optB86b-vdW run on KCN [Pmmn] finished: isotropic modulus of rigidity = 6.02 GPa, Young's modulus (isotropic average) = 16.3 GPa, Poisson's ratio of a randomly oriented polycrystal = 0.351
rVV10 run on titanite-type CaSi2O5 finished: isotropic modulus of rigidity = 64.7 GPa, Young's modulus (isotropic average) = 172 GPa, Poisson's ratio of a randomly oriented polycrystal = 0.326, single-crystal elastic constant C11 = 249 GPa, single-crystal elastic constant C12 = 84.9 GPa, single-crystal elastic constant C13 = 87.3 GPa
rVV10 run on fluorite ThO2 finished: isotropic modulus of rigidity = 86.6 GPa, Young's modulus (isotropic average) = 225 GPa, Poisson's ratio of a randomly oriented polycrystal = 0.298, single-crystal elastic constant C11 = 343 GPa, single-crystal elastic constant C12 = 107 GPa, single-crystal elastic constant C13 = 107 GPa [experiment: shear modulus = 96.9 GPa (fluorite, 298 K, extrapolated to zero porosity), Young's modulus = 229 GPa (ceramic), Poisson's ratio = 0.275 (ceramic, density 9.722 g/cm3), C11 = 367 GPa (cubic, single crystal, 298 K), C12 = 111.6 GPa (fluorite, single crystal, 300 K, time-domain Brillouin scattering)]
DFT-PBEsol run on K2SO4 [Pnma] finished: isotropic modulus of rigidity = 15.3 GPa, Young's modulus (isotropic average) = 39.4 GPa, Poisson's ratio of a randomly oriented polycrystal = 0.285, single-crystal elastic constant C11 = 56.1 GPa, single-crystal elastic constant C12 = 21.0 GPa, single-crystal elastic constant C13 = 19.5 GPa [experiment: shear modulus = 17.4 GPa, Young's modulus = 44.1 GPa, Poisson's ratio = 0.27]
r2SCAN+D4 run on Ru finished: isotropic modulus of rigidity = 213 GPa, Young's modulus (isotropic average) = 530 GPa, Poisson's ratio of a randomly oriented polycrystal = 0.245, single-crystal elastic constant C11 = 622 GPa, single-crystal elastic constant C12 = 204 GPa, single-crystal elastic constant C13 = 191 GPa [experiment: shear modulus = 173 GPa (hcp, 298 K, annealed), Young's modulus = 432 GPa (hcp), Poisson's ratio = 0.25 (hcp), C11 = 576.3 GPa (hexagonal, single crystal, 293 K, ultrasonic), C12 = 187.8 GPa (hcp, single crystal, 298 K, adiabatic), C13 = 168 GPa (hcp, 300 K)]
OFR2 run on rocksalt YbS finished: isotropic modulus of rigidity = 57.6 GPa, Young's modulus (isotropic average) = 136 GPa, Poisson's ratio of a randomly oriented polycrystal = 0.185, single-crystal elastic constant C11 = 193 GPa, single-crystal elastic constant C12 = 11.9 GPa, single-crystal elastic constant C13 = 11.9 GPa
r2SCAN+rVV10 run on rocksalt HfN [#225] finished: isotropic modulus of rigidity = 168 GPa, Young's modulus (isotropic average) = 422 GPa, Poisson's ratio of a randomly oriented polycrystal = 0.257, single-crystal elastic constant C11 = 630 GPa, single-crystal elastic constant C12 = 119 GPa, single-crystal elastic constant C13 = 119 GPa [experiment: shear modulus = 141 GPa (isotropic average), Young's modulus = 530 GPa (fcc), Poisson's ratio = 0.28 (sound velocity), C11 = 679 GPa (rock salt), C12 = 119 GPa (295 K, neutron scattering)]